The electron affinity of hydrogen is 0.75 eV.

The electron affinity of the germanium atom is 1.23 eV.

What is the electron affinity of radon? It is zero or negative, since the atom doesn't bind an extra electron.

The electron affinity of beryllium is not positive, as its atom forms no stable anion.

Terbium has an electron affinity of 0.13 eV.

For phosphorus, the electron affinity is 0.75 eV.